- ScAu8Ga2 in C2/m: r2SCAN real part of the relative permittivity at 633 nm -11, absorptive part ε_2 of the complex permittivity for 633 nm light 28
- Co(0001) on CaCO3(10−14) (calcite structure): r2SCAN+rVV10 (remark: this method failed a lab check: a work of adhesion's change between two substrates) W_sep 0.75 J/m2, work of adhesion (capped at twice the metal surface energy) 0.75 J/m2, contact angle (CA) 135 degrees
- In2MnMgF6 in Fm-3m, no. 225: PBEsol+DMFT long-time d-shell moment in the paramagnet (maximum over sites) 4.914 μB, maximum short-time (τ = 0) d-shell moment 4.922 μB
- Be4CdTe5 in I-4m2, no. 119, under uniaxial strain of +0.8% in the [001] direction: PET-OMat-S (machine-learned potential) volume 25.2 Å³/atom
- Nd2O3 in P-3m1: r2SCAN (remark: doubtful: the cell isn't fully relaxed) volume 15.2 Å³/atom [experimental value: Nd2O3 (P321): volume = 15.35 Å³/atom (diffraction)]
- I23 Bi12GeO20(100) on Pnma SrIn2O4(001): r2SCAN+rVV10 with HSE06 band edges valence band offset (film relative to the substrate) 0.47 eV
- Rh2Zn4GeSi in P-6m2, no. 187: PBEsol min. optical phonon freq. at Γ (imag. as negative) 76.15 cm⁻¹
- GaAl3N4 in Pmn2_1, no. 31: r2SCAN strongest infrared line wavenumber 600 cm⁻¹, intensity of the strongest infrared line 2301 km/mol, sum of IR intensities 8108 km/mol, maximum polar-mode LO frequency ω_LO 888 cm⁻¹
- (H3O)LiSO4 in Pna2_1, no. 33, n-type conduction: r2SCAN + SOC peak τ-scaled power factor σS²/τ at 600 K 8.9 ×10¹⁰ W/(m K² s), peak τ-scaled power factor σS²/τ at 900 K 16 ×10¹⁰ W/(m K² s)
- monolayer MoSSe (S side down)/In (101) interface: r2SCAN+rVV10 work of separation without relaxation 0.516 J/m2, interfacial separation d_int 3.01 Å, contact work function 3.88 eV
- Al2SbP in I-42d, no. 122, absolute temperature 300 K: r2SCAN+rVV10 median mean free path of heat-carrying phonons 540 nm, κ-weighted median phonon speed 3.0 km s⁻¹, median relaxation time τ of the heat carriers 180 ps
- Sr3Rh7P2 in R-3m, no. 166: r2SCAN maximum ρλ over the transport axes 20.5 ×10⁻¹⁶ Ω m²
- In4As3P in Pmm2, no. 25, substitutional Mg on the In site: a hydrogen-like model (on r2SCAN+rVV10's band mass) (remark: a hydrogen-like estimate) defect acceptor level above the valence band edge 0.02 eV, deepest defect level measured from the nearest band edge 0.02 eV
- FrMoBr6 in C2/c, no. 15: r2SCAN+U+rVV10 shifted to the HSE06 gap calculated onset–gap separation (E_onset − E_gap) 0.20 eV, direct absorption onset at α = 10 μm⁻¹ 1.31 eV, direct absorption coefficient at 589 nm 18 per μm, ideal solar cell efficiency η (thickness L = 0.5 μm, direct absorption) 25.0 %
- SrZn2Si2 in P2_1/m, no. 11: r2SCAN mass per unit volume 4.78 g/cc
- Ca4MgIn3 in R-3m, no. 166: r2SCAN ⟨q_Bader⟩(Ca) 1.29 e, ⟨q_Bader⟩(Mg) -0.16 e, ⟨q_Bader⟩(In) -1.66 e